intermetallic Y2MgCu2 (space group P4/mbm) by r²SCAN → Y 4d contribution to N(E_F) in states per eV per Y atom 1.64, Cu 3d contribution to N(E_F) in states per eV per Cu atom 0.088
lapieite (CuNiSbS3), Eu on the Sb site by r²SCAN with HSE06 band edges → zero-phonon transition energy for hole capture by the q = -1 defect 0.81 eV, relaxation energy for hole capture in charge state -1 0.04 eV, emission peak energy for radiative hole capture in charge state -1 0.78 eV, full width at half maximum of the emission band at 300 K for hole capture at charge -1 0.10 eV
KGdBeSe3 (potassium gadolinium beryllium selenide) (space group Cmcm) by HSE06 → calculated minimum direct energy gap 3.03 eV
AgAlS2 (silver aluminum sulfide) (space group P-4m2), with the lattice vectors of AgAlSe2 by ωB97X → calculated minimum vertical band gap 6.892 eV; vs experiment: unstrained AgAlS2 (I-42d): band gap = 3.13 eV (single crystal, room-temperature gap)